## NbMo2C2N in Amm2
HISS results
volume: 10 Å³ per atom

## orthorhombic Fr4Pd in No. 63
r2SCAN+rVV10 results
volume: 77 Å³ per atom

## hexagonal Tb10Si3Sb3 in No. 189
r2SCAN+rVV10 results
volume: 26 Å³ per atom

## triclinic SnSiF in No. 2
r2SCAN+rVV10 results
volume: 21 Å³ per atom

## rhombohedral CrNbO3 in No. 167
r²SCAN results
volume: 12 Å³ per atom

## rhombohedral RuPd2Pt2 in No. 166
r²SCAN results
volume: 15 Å³ per atom

## orthorhombic Ca5LaAg6 in No. 65
r²SCAN results
volume: 25 Å³ per atom

## CaC2 in P-1
PET-OMAD-S (machine-learned potential) results
volume: 15 Å³ per atom
lab value: volume 16.32 Å³/atom (diffraction)

## hexagonal Hf2TiMnAl3 in No. 183, +2% uniaxial strain along [11-20]
optB86b-vdW results
volume: 17 Å³ per atom

## NaAgRuBr6 in P-31c
r2SCAN+rVV10 results
volume: 27 Å³ per atom

## TaRu3 in Pm-3m
r²SCAN results
volume: 14 Å³ per atom

## monoclinic Au2(O2)F6 in No. 4
r2SCAN+rVV10 results
volume: 15 Å³ per atom

## L12 Ni3Sn, +3% biaxial strain in the (001) plane
HSE12 results
volume: 13 Å³ per atom
lab value: unstrained Ni3Sn (Pm-3m): volume 13.03 Å³/atom (diffraction)

## K2AgClF6 in P-1
r²SCAN results
volume: 19 Å³ per atom

## tetragonal perovskite strontium stannate, +1.5% biaxial strain in the (001) plane
N12 results
volume: 13 Å³ per atom
lab value: unstrained SrSnO3 (Pnma): volume 13.07 Å³/atom (diffraction)

## orthorhombic BaLaSbO5 in No. 62
r²SCAN results
volume: 15 Å³ per atom